First-principles data

Crystal, Space group, System, Method, Remark, Highest zone-center phonon [cm-1], experiment
Sr3CdZn5O9, "Cc, No. 9", -, r2SCAN meta-GGA, without LO-TO splitting, 574, -
zinc-blende ZnO, -, (001) plane strained biaxially by +2.4%, DFT (PBEsol), without LO-TO splitting, 386, "ZnO (P63mc): highest zone-centre phonon = 552 cm⁻¹ (the silent B1 mode, at 10 K, by inelastic neutron scattering, on a single crystal)"
rock-salt NaBr, Fm-3m, at 1.5 GPa, PBEsol+D3(BJ), without LO-TO splitting, 178, "NaBr (Fm-3m): highest zone-centre phonon = 135 cm⁻¹ (film, far-infrared transmission)"
SrAl4, "I4/mmm, No. 139", in the unit cell of SrGa4, r2SCAN meta-GGA, without LO-TO splitting, 418, -
HoCu3Br6, "R3, No. 146", -, r2SCAN meta-GGA, without LO-TO splitting, 234, -
Pb2PoSe, "Fd-3m, No. 227", -, r2SCAN+rVV10, without LO-TO splitting, 112, -
C, Fd-3m, +0.8% uniaxial strain along [001], DFT (PBEsol), without LO-TO splitting, 1300, "unstrained C (diamond, Fd-3m): highest zone-centre phonon = 1332 cm⁻¹ (single crystal, Raman)"
B2 YAu, Pm-3m, -, DFT (PBEsol), without LO-TO splitting, 105, -
CsAlS2, C2/c, -, r2SCAN+rVV10, without LO-TO splitting, 528, -
ZrHf2C3, Immm, -, PET-OMAD-S (machine-learned potential), without LO-TO splitting, 614, -
CsLiHf2S5, "Cm, No. 8", -, r2SCAN+rVV10, without LO-TO splitting, 416, -
B2NP, "P-4m2, No. 115", -, optB88-vdW, without LO-TO splitting, 908, -
Ti2IrAl, "P4/mmm, No. 123", -, r2SCAN meta-GGA, without LO-TO splitting, 330, -
beta-MgPd3, "Pm-3m, No. 221", -, PET-OMAD-S (machine-learned potential), without LO-TO splitting, 261, -
K2MgI4, "I4/mmm, No. 139", -, DFT (PBE), without LO-TO splitting, 183, -
Ni2NBr, "P-4m2, No. 115", -, DFT-LDA, without LO-TO splitting, 620, -